| Formula | Space group | System | Theory | Remark | Vacuum work function [eV] | experiment |
|---|---|---|---|---|---|---|
| Bi3Se4 (0001) | R-3m | - | r²SCAN+rVV10 | - | 4.7 | - |
| Li2In3Ge3 (116) | I-4m2 | - | PBEsol | - | 4.3 | - |
| Mg2Ni3P (10-11) | R-3m | terminated by half a layer of Mg over Ni2P | r2SCAN | - | 3.4 | - |
| La4NiSi3 | Pmm2 | (001) surface, ending in La over Si, Si, La and La | r2SCAN | - | 2.2 | - |
| Ca3Bi2Sb (10-10) | P6_3/mcm | 21.5-Å-thick slab | vdW-DF-cx | doubtful | 3.6 | - |
| Cr3Ni12Zn | P4/mmm | (114) surface | PBEsol | - | 5.1 | - |
| Mo4BSi (101) | P4/mcc | 9.2-Å-thick slab | r2SCAN | - | 4.2 | - |
| Zr2Au3 (112) | P4/nmm | - | r²SCAN+rVV10 | - | 3.9 | - |
| MnCo3Ge2 (10-13) | P-3m1 | - | r2SCAN | - | 4.6 | - |
| CaPdSi (100) | P2_1/c | terminated by CaSi over Pd | r2SCAN | - | 2.8 | - |
| Y4PdGa12 (111) | Im-3m | terminated by 3 Ga over Y4Ga6 | r2SCAN | - | 4.1 | - |
| PtAlSi (100) | F-43m | terminated by AlSi over Pt | r2SCAN | - | 4.5 | - |
| Ta2NbC3 | Immm | (101) surface, ending in TaC over NbC | r2SCAN | - | 3.8 | - |
| Mn9CoGe4 (110) | I222 | - | r2SCAN | - | 4.4 | - |
| beryllium (10-10) | P6_3/mmc | terminated by Be over Be | r2SCAN | - | 4.5 | Be (P63/mmc): work function = 4.98 eV |
| PrPt4B (10-10) | P6/mmm | terminated by Pr2Pt2 over PtB | r2SCAN | - | 3.9 | - |
| Ba8RhPtAu2 (001) | P2/m | terminated by half a layer of Ba over 2 Au | r2SCAN | - | 2.5 | - |
| AgCuAu2Sn2 (100) | Immm | 6.0-Å-thick slab | PBEsol | - | 4.5 | - |
| Ca4Al2N | - | film, in (110) orientation,, thickness t ≈ 8 Å (ordered-cell indices), Sr substitution at the outermost Ca sites | HSE06 | - | 2.5 | - |
| Mg3Pt3Au2Be | P-62m | (10-10) surface | r2SCAN | - | 4.3 | - |
| Th2C2Sb (31-1) | C2/c | - | r2SCAN | - | 3.1 | - |
| Ti3Mn2Si3 (11-22) | P6_3/mcm | - | r2SCAN | - | 4.1 | - |
| ScNi | - | (110) film, about 9 Å thick, with Pd for the outermost Ni | LDA | - | 3.9 | - |
| Tb2MgGe2 (001) | P4/mbm | terminated by MgGe2 over 2 Tb | r2SCAN | - | 4.3 | - |
| Sc2MgZn3 | P4/mmm | (001) surface | r2SCAN | - | 3.4 | - |
| Ti3Rh5 (010) | Pbam | terminated by Rh over Ti | r2SCAN | - | 4.2 | - |
| NiCuAl3 (11-20) | R3m | 8.3-Å-thick slab | HSE06 | - | 4.3 | - |
| CoPt2Pd (11-20) | R-3m | 5.4-Å-thick slab | PBEsol | - | 5.2 | - |
| Mn3Al5 (001) | I4/mmm | terminated by MnAl over 2 Al | r2SCAN | - | 4.3 | - |
| Mg6Au (221) | Cmcm | - | r2SCAN | - | 3.7 | - |
| Y3Rh4Hg (02-21) | R-3m | - | r2SCAN | - | 3.5 | - |
| TaFeGe (001) | Pnma | terminated by Fe over Ge | r2SCAN | - | 4.2 | - |